DFT results

| Compound | Space group | Case | Theory | Poisson's ratio (Voigt–Reuss–Hill average) | Polycrystalline longitudinal elastic wave velocity v_l [km/s] | Polycrystalline shear wave velocity [km/s] | Elastic Debye temperature θ_D [K] | experiment |
|---|---|---|---|---|---|---|---|---|
| 3C-SiC | F-43m | +1% biaxial strain in the (110) plane | GGA-PBEsol | 0.158 | 11.95 | 7.617 | 1138 | unstrained SiC (3C, F-43m): Debye temperature 1200 K (300 K); unstrained SiC (F-43m): Poisson's ratio 0.168 (experimental value quoted in Table 1 for the B3 phase); unstrained SiC (cubic, F-43m): longitudinal speed of sound 11.2 km/s; unstrained SiC (phase not stated): transverse speed of sound 7600 m/s, or 7.6 km/s (ceramic, 1.8% porosity) |